Simulation summary

IrCo4Ag (P3m1, no. 156); PBEsol+DMFT; electronic heat capacity coefficient 86.94 mJ/(mol K²)
Ca2Co2Ir3B4 (Fmmm, no. 69); r²SCAN; energy above the convex hull 98 meV per atom; cohesive energy (E_coh) 5.94 eV per atom; D(EF) 0.44 per eV per atom; bare electronic specific heat coefficient γ 11.6 mJ/(mol K²); volumetric mass density 9.65 g/cm³; formation enthalpy with spin-orbit coupling -0.503 eV per atom
Hf6NiBi2 (P-62m, no. 189); r²SCAN; energy above the convex hull 0.0 meV per atom; cohesive energy (E_coh) 5.57 eV per atom; D(EF) 0.56 per eV per atom; bare electronic specific heat coefficient γ 11.88 mJ/(mol K²); volumetric mass density 13.39 g/cm³; formation enthalpy with spin-orbit coupling -0.290 eV per atom
V5Mo (Cmmm, no. 65); r²SCAN; energy above the convex hull 12 meV per atom; cohesive energy (E_coh) 4.88 eV per atom; D(EF) 1.34 per eV per atom; bare electronic specific heat coefficient γ 18.90 mJ/(mol K²); volumetric mass density 7.08 g/cm³
CrB-type NbB; r2SCAN with the coupling to phonons; r2SCAN Sommerfeld coefficient 1.35 mJ/(mol K²) [expt.: Sommerfeld coefficient = 1.55 mJ/(mol K²)]
Ru2CoNi2Al3 (R3m); PBEsol+DMFT; electronic heat capacity coefficient 91.60 mJ/(mol K²)
Mg2Ge3O8 (C2/m); r2SCAN, harmonic; r2SCAN first phonon gap ω_top/ω_bottom (no gap = 1) 1; ZPVE (r²SCAN) 79.5 meV per atom; lattice vibrational entropy (r2SCAN, T = 298 K) 185 J/(mol K)
Mn2CoSn3 (Cmmm, no. 65); r²SCAN; energy above the convex hull 78 meV per atom; cohesive energy (E_coh) 3.53 eV per atom; D(EF) 0.61 per eV per atom; bare electronic specific heat coefficient γ 8.58 mJ/(mol K²); volumetric mass density 7.54 g/cm³; formation enthalpy with spin-orbit coupling -0.035 eV per atom
ordered MnCo2Ga0.5Al0.5 (P4/mmm, no. 123); r²SCAN; energy above the convex hull 7 meV per atom; cohesive energy (E_coh) 4.26 eV per atom; D(EF) 0.52 per eV per atom; bare electronic specific heat coefficient γ 4.88 mJ/(mol K²); volumetric mass density 8.06 g/cm³
Ca7Co4Sn13 (P4/m); r²SCAN; energy above the convex hull 68 meV per atom; cohesive energy (E_coh) 3.57 eV per atom; D(EF) 0.47 per eV per atom; bare electronic specific heat coefficient γ 26.4 mJ/(mol K²); volumetric mass density 5.97 g/cm³; formation enthalpy with spin-orbit coupling -0.407 eV per atom
La2IrNi2 (Immm, no. 71); PBEsol+DMFT; electronic heat capacity coefficient 15.135 mJ/(mol K²)
glassy Ge–Te–Se (20 at.% Ge, 58 at.% Te and 22 at.% Se); r2SCAN+rVV10 (remark: a learned potential made the glass); S_vib at T = 300 K 5.60 k_B per atom; phonon zero-point energy 21.5 meV per atom
SrCuZn (P-6m2, no. 187); r²SCAN; energy above the convex hull 30 meV per atom; cohesive energy (E_coh) 2.53 eV per atom; D(EF) 0.53 per eV per atom; bare electronic specific heat coefficient γ 3.75 mJ/(mol K²); volumetric mass density 5.07 g/cm³
Cs2Sn3Sb2S10 (P21/c, no. 14); r2SCAN+rVV10; lattice vibrational entropy at 50 K 109 J/(mol K); lattice vibrational entropy at 100 K 250 J/(mol K); lattice vibrational entropy at 200 K 466 J/(mol K); lattice vibrational entropy at 298 K 617 J/(mol K); lattice vibrational entropy at 600 K 901 J/(mol K); lattice vibrational entropy at 1000 K 1114 J/(mol K)
AcBrClF (R3m); r2SCAN+rVV10; lattice vibrational entropy at 50 K 24.0 J/(mol K); lattice vibrational entropy at 100 K 60.0 J/(mol K); lattice vibrational entropy at 200 K 114.4 J/(mol K); lattice vibrational entropy at 298 K 150.8 J/(mol K); lattice vibrational entropy at 600 K 218.4 J/(mol K); lattice vibrational entropy at 1000 K 268.8 J/(mol K)
Zr2Ni (C2/m, no. 12); r²SCAN; energy above the convex hull 16 meV per atom; cohesive energy (E_coh) 5.63 eV per atom; D(EF) 0.95 per eV per atom; bare electronic specific heat coefficient γ 6.69 mJ/(mol K²); volumetric mass density 7.10 g/cm³ [expt.: Zr2Ni (I4/mcm): density = 7.234 g/cm³ (single crystal, 293 K); Zr2Ni (I4/mcm): Sommerfeld coefficient = 18 mJ/(mol K²) (at a low temperature, by calorimetry)]
MoN (P63/mmc); r²SCAN; energy above the convex hull 47 meV per atom; cohesive energy (E_coh) 5.71 eV per atom; D(EF) 0.34 per eV per atom; bare electronic specific heat coefficient γ 1.62 mJ/(mol K²); volumetric mass density 9.14 g/cm³ [expt.: MoN (hexagonal): density = 9.2 g/cm³ (298 K)]
K2YF5 (Pnma); r²SCAN; molar heat capacity at constant volume at 50 K 41.6 J/(mol K); molar heat capacity at constant volume at 100 K 102.4 J/(mol K); molar heat capacity at constant volume at 200 K 160.0 J/(mol K); molar heat capacity at constant volume at 298 K 179.2 J/(mol K); molar heat capacity at constant volume at 600 K 194.4 J/(mol K); molar heat capacity at constant volume at 1000 K 197.6 J/(mol K)
NdNi2Sb2(100) (P4/nmm, no. 129), film 4.4 angstroms in thickness; PBEsol+DMFT; electronic heat capacity coefficient 7.690 mJ/(mol K²)
Ti3PdO (Pm-3m, no. 221); r²SCAN; energy above the convex hull 37 meV per atom; cohesive energy (E_coh) 5.59 eV per atom; D(EF) 0.76 per eV per atom; bare electronic specific heat coefficient γ 8.95 mJ/(mol K²); volumetric mass density 6.49 g/cm³
RuPt3 (Pm-3m, no. 221); GGA-PBEsol; average linear thermal expansion coefficient at 300 K 7.897 ppm/°C; heat-capacity-weighted average of the mode Grüneisen parameters at 300 K 2.528; isobaric heat capacity Cp at T = 300 K 101.76 J/(mol K); S_298.15 149.72 J/(mol K)
Sr2SiO4 (Pnma, no. 62); r2SCAN, quasi-harmonic to first order, at constant pressure, with the electrons' part, if any; Cp(300 K) from r2SCAN 131.6 J/(mol K) [expt.: heat capacity = 143.3 J/(mol K) (orthorhombic, 298 K)]
YbPtH4 (Cmcm, no. 63); r²SCAN; energy above the convex hull 35 meV per atom; cohesive energy (E_coh) 3.37 eV per atom; D(EF) 0.30 per eV per atom; bare electronic specific heat coefficient γ 4.26 mJ/(mol K²); volumetric mass density 10.76 g/cm³; formation enthalpy with spin-orbit coupling -0.522 eV per atom
KSbO2 (C2/c); r²SCAN; molar heat capacity at constant volume at 50 K 25.2 J/(mol K); molar heat capacity at constant volume at 100 K 48.8 J/(mol K); molar heat capacity at constant volume at 200 K 72.8 J/(mol K); molar heat capacity at constant volume at 298 K 84.4 J/(mol K); molar heat capacity at constant volume at 600 K 95.2 J/(mol K); molar heat capacity at constant volume at 1000 K 98.0 J/(mol K)